First-principles data

r2SCAN+rVV10 with HSE06 band edges predicts that a tetragonal PbTiO₃(100)/tetragonal BaSrTi₂O₆(110) [perovskite (100)] stack has a valence-band offset (film minus the substrate) of 0.80 eV and a conduction-band offset (film minus the substrate) of 0.36 eV.
DFT-r2SCAN predicts that klockmannite copper(II) selenide (P6₃/mmc) has a mean Bader effective charge Q_B of Cu of 0.44 e and a mean Bader effective charge Q_B of Se of -0.44 e.
DFT-r2SCAN gives SnP4O12 (C2/c) a V_zz(Sn) of -9.26 ×10²¹ V/m² and an EFG asymmetry parameter η at the Sn site of 0.68.
DFT-r2SCAN gives the barium scandium titanium oxide Ba₅ScTi₄O₁₅ (Cm) a n(O 2p) per atom summed over filled states of 5.1 and an occupied O 2p band centre relative to E_F of -1.81 eV.
r2SCAN + spin-orbit coupling predicts that C₆H₈N₄O₄ (Cc) has a VB spin splitting of 0.00 meV and a CB spin splitting of 0.00 meV.
r2SCAN+rVV10 predicts that the cesium yttrium iodide CsYI₄ (C2/c) has a hull distance of 70 meV/atom, a cohesive energy E_c of 3.46 eV per atom, a density ρ of 3.54 g/cm³ and a ΔH_f (incl. SOC) of -1.621 eV per atom.
DFT-HSE06 gives W₂MoSe₂S₄ (P3m1) a calculated energy band gap of 1.01 eV.
DFT-r2SCAN predicts that MnFe₄SiB₂ (I4/mcm) has a mean Bader effective charge Q_B of Mn of 0.56 e, a mean Bader effective charge Q_B of Fe of 0.30 e, a mean Bader effective charge Q_B of Si of -0.36 e and a mean Bader effective charge Q_B of B of -0.70 e.
DFT-r2SCAN gives calcium metavanadate (CaV₂O₆) (C2/m) (at a temperature of 300 K) a median speed of the phonons responsible for heat conduction along the hardest heat-flow direction of 1.8 km s⁻¹ and a median relaxation time of heat-carrying phonons along the lowest-κ direction of 2.6 ps.
r2SCAN+rVV10 gives the barium cadmium plutonium sulfide Ba₂CdPuS₅ (Cmc2₁) a hull distance of 3 meV/atom, a cohesive energy E_c of 4.67 eV per atom, a density ρ of 5.50 g/cm³ and a ΔH_f (incl. SOC) of -1.916 eV per atom.
r2SCAN+rVV10 predicts that recoil-free γ-ray resonance absorption by tin-119 in lead tin bromide Pb₅SnBr₁₂ (C2/m) has an isomeric shift of Sn referred to CaSnO₃ or SnO₂ of 4.27 mm/s, a QS(Sn) of -0.19 mm/s, a V_zz(Sn) of 2.28 ×10²¹ V/m² and an EFG asymmetry parameter η at the Sn site of 0.00.
r2SCAN+rVV10 gives the potassium thallium cerium selenide K₃TlCe₂Se₆ (C2/m) a ΔE_f of -1.60 eV per atom.
r2SCAN+rVV10 gives C₁₀H₁₆N₂O₄ (P2₁/c) a cell volume per atom of 8.7 Å³/atom.
r2SCAN shifted to the HSE06 gap gives Yb(BH4)2 (Fddd) an index of refraction along a at a wavelength of 589 nm of 1.82, a refractive index n_b at 589 nm of 1.89 and a real part of the refractive index for E ∥ c at 589 nm of 1.85.
r2SCAN+rVV10 gives wurtzite gallium antimonide (P6₃mc) (at a temperature of 300 K) a phononic part of the thermal conductivity of 29 W/m-K, a κ_lat without phonon-isotope scattering of 30 W/m-K, a lattice contribution to the thermal conductivity with 100 nm grains of 10 W/m-K, a phonon thermal diffusivity D_ph of 21 mm²/s, a C_V per unit volume of 1.39 MJ/(m³ K) and a mode-heat-capacity-weighted average anharmonic linewidth as a percentage of frequency of 0.51. When GaSb (F-43m) is measured, the thermal conductivity is 40 W/(m K) (300 K).
DFT-r2SCAN predicts that Hf₂Ni₄ZnAl intermetallic (P3̄m1) has a lattice parameter along the a axis of 4.047 Å, a lattice parameter c of 7.960 Å, a density ρ of 10.06 g/cm³ and an average nearest-neighbor distance ⟨d_NN⟩ of 2.492 Å.
DFT-HSE06 predicts that O replacing S (OS) in tin disulfide (SnS₂) (Fd3̄m) has a (2+/0) defect level above the top of the valence band of 0.36 eV and a (2+/0) defect level below the bottom of the conduction band of 1.71 eV.
DFT (LDA) predicts that Sc2O (P4/nmm) (remark: doubtful: it includes the strain energy of another functional's geometry) has a ΔE_f of -2.24 eV per atom.
r2SCAN+U predicts that the lanthanum copper titanium oxide LaCu₃Ti₄O₁₂ (Im3̄) has a saturation magnetisation μ_0M_s of 0.11 T and a P(E_F) of -100 %.
r2SCAN+U predicts that CoHfF6 (R-3) has a ratio of bulk modulus to shear modulus of 0.54, a P-wave velocity V_P of 2.91 km s⁻¹, a sound velocity v_T (shear mode) of 2.12 km s⁻¹, a mean acoustic wave velocity of 2.29 km s⁻¹, a Θ_D of 278 K and a glass limit of κ_lat of 0.66 W/m-K.
HSE06 + spin-orbit coupling gives electrons in GaAlS3 (Cc) a maximum S²σ/τ at room temperature for abs(S) ≥ 100 μV/K of 15 ×10¹⁰ W/(m K² s).
DFT-r2SCAN gives Ti₆CN₂ (P4₂/mnm) an ε_2 at 3 eV excluding the intraband (Drude) term of 14 and an ε_2 at 5 eV excluding the intraband (Drude) term of 7.9.
DFT-r2SCAN gives RuAgZn intermetallic (P4/nmm) a modulus of rigidity of 66.6 GPa, a modulus of elasticity of 173 GPa, a Poisson ratio of 0.30, a density ρ of 10.3 g/cm³, a bulk modulus (K) of 144 GPa and a universal anisotropy of 0.65.
BLYP predicts that A15 V3Pt (Pm-3n) has a lowest zone-center optical phonon frequency (negative if imaginary) of 85.20 cm^-1.